Calculated properties

- RaFeSi2O6 (No. 123): r²SCAN+U largest atomic moment 3.46 μB, magnetisation 0.00 T, lead of parallel spins over the best other order -35 meV per magnetic atom
- Tl3CrCl5 (No. 100): r²SCAN+U+rVV10 largest atomic moment 3.37 μB, magnetisation 0.00 T, lead of parallel spins over the best other order -4 meV per magnetic atom
- ZnCo2MnO4 (No. 166): r²SCAN+U+rVV10 largest atomic moment 4.20 μB, magnetisation 0.00 T
- KEuGe2O6 (P4/mmm): DFT (r2SCAN) (remark: the magnetic order is undecided) largest atomic moment 6.07 μB, magnetisation 0.65 T, lead of parallel spins over the best other order 0.0 meV per magnetic atom
- LiMnO(AsO4) (P-1): r²SCAN+U+rVV10 largest atomic moment 2.46 μB, magnetisation 0.00 T, lead of parallel spins over the best other order -18 meV per magnetic atom
- FeOsO4 (No. 109): r²SCAN+U largest atomic moment 3.90 μB, magnetisation 0.00 T, lead of parallel spins over the best other order -110 meV per magnetic atom
- EuBi2O4I (No. 123): DFT-PBE largest atomic moment 6.03 μB, magnetisation 0.00 T, lead of parallel spins over the best other order -5 meV per magnetic atom
- Tl2MnPdF6 (No. 123): hybrid DFT (HSE06) largest atomic moment 4.23 μB, magnetisation 0.00 T, lead of parallel spins over the best other order -138 meV per magnetic atom
- Li4NiFe3O8 (No. 5): DFT (r2SCAN) largest atomic moment 3.84 μB, magnetisation 0.50 T, lead of parallel spins over the best other order -45 meV per magnetic atom
- CrVMo2O6 (No. 146): r²SCAN+U (remark: the magnetic order is undecided) largest atomic moment 2.43 μB, magnetisation 0.00 T, lead of parallel spins over the best other order -78.6 meV per magnetic atom
- NaMoOF2 (No. 15): DFT (r2SCAN) largest atomic moment 1.45 μB, magnetisation 0.00 T, lead of parallel spins over the best other order -234.1 meV per magnetic atom
- α-sodium iridate: DFT (r2SCAN) (remark: the magnetic order is undecided) largest atomic moment 0.45 μB, magnetisation 0.00 T, size of the spin polarisation at Fermi level 0.0 %, lead of parallel spins over the best other order -1 meV per magnetic atom [expt.: ordered moment 0.22 μB (for Ir, zigzag order, neutron diffraction)]
- LuFe2O4 (R-3m): DFT (r2SCAN) largest atomic moment 3.55 μB, magnetisation 0.00 T, size of the spin polarisation at Fermi level 0.0 %, lead of parallel spins over the best other order -73 meV per magnetic atom [expt.: saturation moment per atom 0.4143 μB (charge-ordered layered rhombohedral-derived, magnetisation)]
- MnFeCoNi (No. 99): DFT (r2SCAN) largest atomic moment 3.65 μB, magnetisation 2.32 T, size of the spin polarisation at Fermi level 51 %, lead of parallel spins over the best other order 52.4 meV per magnetic atom [expt.: MnFeCoNi (fcc, Fm-3m): saturation moment per atom 0.19 μB (as-cast, not at 0 K)]
- NaCrOF2 (No. 15): DFT (r2SCAN) largest atomic moment 2.26 μB, magnetisation 0.00 T, lead of parallel spins over the best other order -110 meV per magnetic atom
- LiRuO2 (No. 58): DFT (r2SCAN) (remark: the magnetic order is undecided) largest atomic moment 0.10 μB, magnetisation 0.06 T, size of the spin polarisation at Fermi level 5 %, lead of parallel spins over the best other order 1 meV per magnetic atom
- Na2NiScO4 (No. 2): r²SCAN+U largest atomic moment 1.06 μB, magnetisation 0.00 T, lead of parallel spins over the best other order -4 meV per magnetic atom
- Na2CrO3 (No. 12): r²SCAN+U largest atomic moment 1.72 μB, magnetisation 0.00 T, lead of parallel spins over the best other order -6 meV per magnetic atom
- V2Zn4O (P-3m1): DFT (r2SCAN) largest atomic moment 1.55 μB, magnetisation 0.00 T, size of the spin polarisation at Fermi level 0.0 %, lead of parallel spins over the best other order -170.8 meV per magnetic atom
- Cu7Al7Cr6Se20 (No. 5): HSE06+D3 largest atomic moment 3.50 μB, magnetisation 0.32 T
- manganese orthotitanate (No. 160): r²SCAN+U largest atomic moment 4.07 μB, magnetisation 0.00 T, lead of parallel spins over the best other order -49.1 meV per magnetic atom [expt.: Mn2TiO4 (spinel, Fd-3m): saturation moment per atom 0.071 μB (4.2 K, saturation); Mn2TiO4 (α, P4122): ordered moment 4.8 μB (for Mn, Mn II and Mn III sites, neutron diffraction)]
- CsCuF3 (No. 127): r²SCAN+rVV10 largest atomic moment 0.71 μB, magnetisation 0.00 T, lead of parallel spins over the best other order -70 meV per magnetic atom
- V2O2BrCl (R3): DFT-PBE largest atomic moment 1.47 μB, magnetisation 0.41 T, lead of parallel spins over the best other order 58 meV per magnetic atom
- Mg3FeO4 (No. 2): r²SCAN+U largest atomic moment 3.43 μB, magnetisation 0.00 T, lead of parallel spins over the best other order -10.9 meV per magnetic atom